First-principles data

LDA gives YKS2 (R-3m) (remark: without LO-TO splitting) an ω_max(Γ) of 276 cm^-1. PBEsol gives Ti2CO (R-3m) a bulk elastic modulus of 242 GPa. HSEsol gives Mn2Ba2As2O (P63/mmc) (remark: not the ground state) a largest atomic spin magnetic moment of 3.900 μB. PET-OMAD-S (machine-learned potential) gives In2CuIr (P4/mmm) a formation enthalpy of 0.02 eV atom⁻¹. r²SCAN gives InSe–20% GaSe solid solution with 10^20.2 cm⁻³ Cd doping, grown at 650 °C (anion share 1) a base-10 logarithm of the hole concentration per cm³ of 19.19, a log10 of the compensating charge concentration in cm⁻³ of 19.75, a common logarithm of the solubility per cubic centimeter of 17.49 and a solute supersaturation Δμ of 0.693 eV. r²SCAN+D4 predicts that TiNF (P4/nmm) has a volume of 11.3 A^3/atom. r²SCAN predicts that BeTaB (P-6m2) has a bulk elastic modulus of 255 GPa. r²SCAN predicts that NaAl(CO3)(OH)2 (Imma) has a volume of 9.7 A^3/atom. In the lab, NaAl(CO3)(OH)2 (Imma) shows a volume of 9.84 Å³/atom (diffraction). r²SCAN+rVV10 gives CeBaN2 (P63/mmc) a volume of 18.2 A^3/atom. PBEsol predicts that a Ge4S2SeTe(0 1 0) slab (Cm) (t_film = 9.9 Å) has a γ_surf of 0.35 J m⁻². HSE06 gives LaCd3P3 (P63/mmc) a computed bandgap energy of 1.15 eV. Measurements on it find a band gap of 0.73 eV (hexagonal ScAl3C3-type, powder, diffuse reflectance). r²SCAN+rVV10, from the Fermi surface predicts that Bi2Pt2Cs2I (I4/mmm) has an average plasma frequency of 3.64 eV. PBEsol gives β-cristobalite SiO2 (I-42d) (-1.5% (110) biaxial strain) a computed bandgap energy of 5.96 eV. In experiments on unstrained SiO2 (quartz, P3121), the band gap is 9.0 eV (approximate). r²SCAN predicts that BaSrZrTiO6 (Pmmm) has an average electron effective mass of 0.66 m_0. r²SCAN+D3(BJ) gives an isolated sheet of IrTaTe4 (Pmn21) (1 monolayer) a cleavage energy of 0.43 J m⁻². r²SCAN gives CaPa2N4 (Cmcm) an ε_inf of 7.82, a frequency of the lowest-lying optic mode at the zone centre of 10 cm^-1 and a top of the phonon spectrum at Γ with the LO–TO correction applied of 704 cm^-1. r²SCAN+rVV10 gives UBe2O5 (R-3m) a formation enthalpy of -2.93 eV atom⁻¹. phonons alone in PBEsol, at 300 K predicts that In2Pd3Sr (P6mm) has a 300 K mean free path of conduction electrons of 23.6 nm. PBE predicts that SrMo6S8 (R-3) has a ρ of 5.28 g cm⁻³, a formation energy ΔE_cp relative to the most competing phases of -5 meV/atom, a cohesive energy of 5.18 eV atom⁻¹ and a DOS at the Fermi level of 0.76 per eV per atom. GW (G₀W₀@PBE) predicts that antifluorite Li2Se (+2% (111) biaxial strain) has a computed smallest direct gap of 4.859 eV. r²SCAN+rVV10 predicts that BeScS4H3 (P1) has a net magnetic moment μ of 0.00 μB per atom. PBE+D3(BJ) gives an isolated sheet of Mo2S3Se (Pm) (2 ML) a cleavage energy of 0.54 J m⁻². r²SCAN predicts that Cu2La2O5 (I41/amd) has a maximum local moment m_max of 0.54 μB, a volume magnetization μ_0M of 0.00 T and an energy gain of the FM state over the most stable alternative spin configuration of -71 meV per magnetic atom. HSE06 predicts that Cs3BrI2 (P4/mmm) (biaxially strained by +1.5% in the (001) plane, cell otherwise fixed) has a computed bandgap energy of 4.93 eV. r²SCAN predicts that a sheet of SnTe (R-3m) (1 layer) has a CBM depth below vacuum of 3.82 eV. Experimentally, SnTe (cubic, Fm-3m) has a surface electron affinity of 4.5 eV (298 K). optB88-vdW predicts that CsBi2 (Fd-3m) (remark: doubtful) has a D(E) averaged from about 0.2 eV below to about 0.2 eV above E_F of 0.359 states/eV per atom. r²SCAN+U gives CoLiAsO4 (C2) a computed minimum direct band gap of 2.86 eV. r²SCAN gives HfBeF6 (P1) an ε(0) of 7.5. r²SCAN gives VTl3O4 (P41) a net magnetic moment μ of 0.00 μB per atom. r²SCAN gives In3TlSr (I-4m2) a formation enthalpy of -0.35 eV atom⁻¹. r²SCAN gives Co6MnW (P-6m2) a net magnetic moment μ of 0.00 μB per atom. HSE06 gives NaCu2NbS4 (Ama2) a computed bandgap energy of 2.69 eV.